{"formula": "YPdRuO5", "sg": "P21/m", "xc": "DFT-r2SCAN", "theoretical band gap [eV]": 0.15}
{"formula": "TiCs₂ClBr₅", "sg": "I4mm", "xc": "TPSSh", "theoretical band gap [eV]": 2.48}
{"formula": "SrSiN₂", "sg": "I4̄2d", "case": "at the lattice parameters of SrGeN₂", "experiment": "unstrained SrSiN2 (P21/c): band gap = 4.2 eV (powder, diffuse reflectance)", "xc": "DFT-PBEsol", "theoretical band gap [eV]": 3.12}
{"formula": "Cu₂Y₂O₂TeS", "sg": "P4mm", "xc": "DFT-HSE06", "theoretical band gap [eV]": 1.92}
{"formula": "Au₂RbKCs₂P₂", "sg": "Pm", "case": "under 4 GPa pressure", "xc": "MGGAC", "theoretical band gap [eV]": 1.09}
{"formula": "ordered Si₀.₇₅Ge₀.₂₅S", "sg": "Cm", "xc": "vdW-DF3-opt2", "remark": "doubtful: the cell's symmetry or starting geometry may have kept it from a lower structure", "theoretical band gap [eV]": 0.00}
{"formula": "orthorhombic ZrCaO₃", "sg": "Pnma", "xc": "DFT-r2SCAN", "theoretical band gap [eV]": 4.58}
{"formula": "Al2NiSi", "sg": "P63/mmc", "case": "on the lattice of Mg2NiSi", "xc": "HISS", "theoretical band gap [eV]": 0.00}
{"formula": "Cu3V0.5As1.5O8", "sg": "P-1", "case": "random alloy", "xc": "DFT-HSE06", "theoretical band gap [eV]": 3.68}
{"formula": "PtKCl₆", "sg": "C2/c", "xc": "r2SCAN+rVV10", "theoretical band gap [eV]": 0.00}
{"formula": "Ti₁₇Hf₅Bi₂O₄₈", "sg": "P2", "xc": "DFT-HSE06", "theoretical band gap [eV]": 2.25}
{"formula": "1T-SnS₂", "experiment": "band gap = 2.28 eV (single crystal, p-type, halogen-free vapor transport, 5% excess sulfur)", "xc": "optB88-vdW", "theoretical band gap [eV]": 1.16}
{"formula": "Sr5Au2Si2", "sg": "Cmce", "xc": "DFT-HSE06", "theoretical band gap [eV]": 0.00}
{"formula": "C16H28CoN10O10", "sg": "P-1", "xc": "DFT-HSE06", "theoretical band gap [eV]": 4.72}
{"formula": "Zn₂BeMgO₄", "sg": "P3m1", "xc": "DFT (LDA)", "theoretical band gap [eV]": 1.78}
{"formula": "ThBrF₃", "sg": "Pnma", "xc": "DFT-r2SCAN", "theoretical band gap [eV]": 3.92}
{"formula": "NbTiCu₆Te₈", "sg": "P4̄m2", "xc": "r2SCAN+rVV10", "theoretical band gap [eV]": 0.00}
{"formula": "VGe₂", "sg": "Pnma", "xc": "HSE12", "theoretical band gap [eV]": 0.00}
{"formula": "V₂BaKO₆", "sg": "Fm3̄m", "xc": "DFT-PBEsol", "theoretical band gap [eV]": 0.00}
{"formula": "AlIr₂Nb", "sg": "Fm3̄m", "xc": "DFT (LDA)", "theoretical band gap [eV]": 0.00}
{"formula": "SnZnCu₂Se₄", "sg": "I4̄2m", "case": "(110) biaxial strain, ε = +2%", "experiment": "unstrained SnZnCu2Se4 (I-4): band gap = 0.96 eV (300 K, direct, optical absorption)", "xc": "DFT-r2SCAN", "theoretical band gap [eV]": 0.00}
{"formula": "Ag₂BaGeS₄", "sg": "I4̄2m", "experiment": "band gap = 2.12 eV (tetragonal)", "xc": "DFT-HSE06", "theoretical band gap [eV]": 1.67}
{"formula": "TeI4", "sg": "I41/amd", "case": "on the r2SCAN+rVV10 structure", "xc": "G0W0@HSE06", "theoretical band gap [eV]": 2.77}
{"formula": "ordered Hf₀.₅Zr₀.₅S₃", "sg": "Pm", "xc": "r2SCAN+D3(BJ)", "theoretical band gap [eV]": 1.42}
{"formula": "PtLaGe₂Si", "sg": "I4mm", "case": "at the lattice parameters of LaNiGe₂Si", "xc": "DFT-HSE06", "theoretical band gap [eV]": 0.00}
{"formula": "UCu₂S₄", "sg": "Imma", "xc": "DFT-r2SCAN", "theoretical band gap [eV]": 0.00}
{"formula": "Ga₂MoVHf₂", "sg": "P4̄m2", "xc": "DFT (LDA)", "theoretical band gap [eV]": 0.00}
{"formula": "rocksalt YbS", "sg": "Fm3̄m", "experiment": "optical gap = 0.98 eV (optical spectroscopy)", "xc": "r2SCAN, corrected for spin-orbit coupling", "theoretical band gap [eV]": 0.00}
{"formula": "PtTi₃S₈", "sg": "R3̄m", "case": "under 4.5 GPa pressure", "xc": "HLE17", "remark": "doubtful: the gap is so narrow that the bands may be crossed or inverted", "theoretical band gap [eV]": 0.14}
{"formula": "Pb₂Cs₆O₅", "sg": "P1̄", "xc": "r2SCAN+rVV10", "theoretical band gap [eV]": 2.74}
{"formula": "LiAsN₂", "sg": "I4̄2d", "xc": "revTPSS", "theoretical band gap [eV]": 3.40}
{"formula": "GaAlCdSe₃Te", "sg": "P1", "xc": "DFT-HSE06", "theoretical band gap [eV]": 2.52}